PET-OMAD-S (machine-learned potential) predicts that MgZn3O4 in Pm-3m has an average linear CTE at room temperature of 16.47 ×10⁻⁶ K⁻¹, an average Grüneisen parameter at room temperature of 2.392, an isobaric heat capacity at room temperature of 173.28 J/(mol K) and a S at 298.15 K of 170.80 J/(mol K).

PET-OMAD-S (machine-learned potential) gives AlRu in P213, cubic a lowest optical phonon frequency at Γ (imaginary shown as negative) of 109.5 cm⁻¹, an average linear CTE at room temperature of 8.589 ×10⁻⁶ K⁻¹, an average Grüneisen parameter at room temperature of 1.845, an isobaric heat capacity at room temperature of 45.08 J/(mol K) and a S at 298.15 K of 51.80 J/(mol K).

PET-OMAD, quasi-harmonic to first order, at constant pressure (on a structure that the potential relaxed and DFT didn't) predicts that Ta3Sb2 in R-3m, rhombohedral has a constant-pressure heat capacity at room temperature from a machine-learning potential of 122.0 J/(mol K).

PBEsol gives nickeline (NiAs) in P63/mmc, hexagonal a S at 298.15 K of 66.64 J/(mol K). In experiments on it, the standard entropy is 45.38 J/(mol K) (single crystal, 298.15 K).

PBEsol, harmonic gives NaBiO2 in C2/c (element: Na) an upper bound over lower bound of the lowest phononic bandgap from DFT-PBEsol (taken as 1 without a gap) of 1.15, a PBEsol zero-point energy of 42.7 meV atom⁻¹, a vibrational entropy at 298 K (PBEsol) of 118.4 J/(mol K), a vibrational heat capacity at 298 K from PBEsol harmonic phonon calculations of 88.0 J/(mol K) and a phonon band centre of the Na sublattice (DFT-PBEsol) of 171 cm⁻¹.

PBEsol gives rutile-type SiO2 (at 16 GPa) a S at 298.15 K of 23.166 J/(mol K). Experimentally, SiO2 (P42/mnm) at ambient pressure has a standard entropy of 24 J/(mol K) (polycrystal, 298.15 K, thermal relaxation calorimetry).

PET-OMAD-S (machine-learned potential) gives BiLiSe2 in R-3m, rhombohedral a lowest optical phonon frequency at Γ (imaginary shown as negative) of 72.04 cm⁻¹, an average linear CTE at room temperature of 24.63 ×10⁻⁶ K⁻¹, a linear thermal expansion coefficient perpendicular to the c axis at room temperature of 20.37 ×10⁻⁶ K⁻¹, a linear thermal expansivity along c at room temperature of 33.16 ×10⁻⁶ K⁻¹, an average Grüneisen parameter at room temperature of 1.635 and an isobaric heat capacity at room temperature of 99.84 J/(mol K).

PET-OMAD-S (machine-learned potential) predicts that Pd in Fm-3m, cubic has an average linear CTE at room temperature of 13.02 ×10⁻⁶ K⁻¹, an average Grüneisen parameter at room temperature of 2.955, an isobaric heat capacity at room temperature of 24.65 J/(mol K) and a S at 298.15 K of 35.52 J/(mol K). Experiment gives Pd (Fm-3m) a linear thermal expansion coefficient of 11.8 10⁻⁶/K (298 K, CRC Handbook value), a Grüneisen parameter of 2.26, a heat capacity of 26.3 J/(mol K) (273 to 373 K, mean over range) and a standard entropy of 8.9 cal/(mol K) (298 K).